CGa4Cl6O (#160)
functional: SevenNet-0+D3(BJ) (machine-learned potential)
remark: without LO-TO splitting
top zone-centre optical mode: 2227 cm-1

K2Cr3Cl2F6 (P21/c)
functional: r2SCAN+U
remark: without LO-TO splitting
top zone-centre optical mode: 541 cm-1

HfV3P2 (#107), +1.5% biaxial strain parallel to (110), zero out-of-plane strain
functional: HSE06 hybrid DFT
remark: without LO-TO splitting
top zone-centre optical mode: 422 cm-1

MnSn2Te4 (#12)
functional: r2SCAN+rVV10
remark: without LO-TO splitting
top zone-centre optical mode: 188 cm-1

Pd5Ge (#12)
functional: PET-OMat-S (machine-learned potential)
remark: without LO-TO splitting
top zone-centre optical mode: 232 cm-1

CoNiCuAl2 (P3m1), +3% shear strain between [0001] and [1-100]
functional: DFT (PBEsol)
remark: without LO-TO splitting
top zone-centre optical mode: 412 cm-1

Cs2VBr4I2 (I4/mmm)
functional: SevenNet-l3i5 (machine-learned potential)
remark: without LO-TO splitting
top zone-centre optical mode: 218 cm-1

InGa2Al2As5 (#44)
functional: PET-OMAD-S (machine-learned potential)
remark: without LO-TO splitting
top zone-centre optical mode: 349 cm-1

rock-salt aluminum nitride
functional: DFT (PBEsol)
remark: without LO-TO splitting
top zone-centre optical mode: 466 cm-1
experiment: AlN (F-43m): highest zone-centre phonon 646 cm⁻¹ (film, infrared spectroscopic ellipsometry)

BiInF4 (#141)
functional: r2SCAN meta-GGA
remark: has imaginary modes; without LO-TO splitting
top zone-centre optical mode: 393 cm-1

CaFeRuGe2 (I-4m2)
functional: PET-OMat-S (machine-learned potential)
remark: without LO-TO splitting
top zone-centre optical mode: 275 cm-1

cubic perovskite cesium magnesium chloride (#221), P = 4 GPa
functional: DFT (PBEsol)
remark: without LO-TO splitting
top zone-centre optical mode: 321 cm-1

Mg3TaN3 (#63), +1% (100) biaxial strain
functional: MACE-MPA-0 (machine-learned potential)
remark: without LO-TO splitting
top zone-centre optical mode: 785 cm-1

Ga2AsBi (I-42d)
functional: MACE-MPA-0 (machine-learned potential)
remark: without LO-TO splitting
top zone-centre optical mode: 212 cm-1

YFI2 (P63/mmc), +3% biaxial strain in the (11-20) plane, other dimensions held
functional: HSE06+D3
remark: without LO-TO splitting
top zone-centre optical mode: 297 cm-1

Ti3Ru (#63)
functional: HSE06 hybrid DFT
remark: without LO-TO splitting
top zone-centre optical mode: 335 cm-1